Experiment gives In0.5Al0.5P (zincblende random alloy, F-43m) a smallest direct gap of 2.6 eV (film, low-temperature optical absorption). According to GW (G0W0 from PBE), InAlP2 (P3m1) has a calculated band gap of 2.15 eV.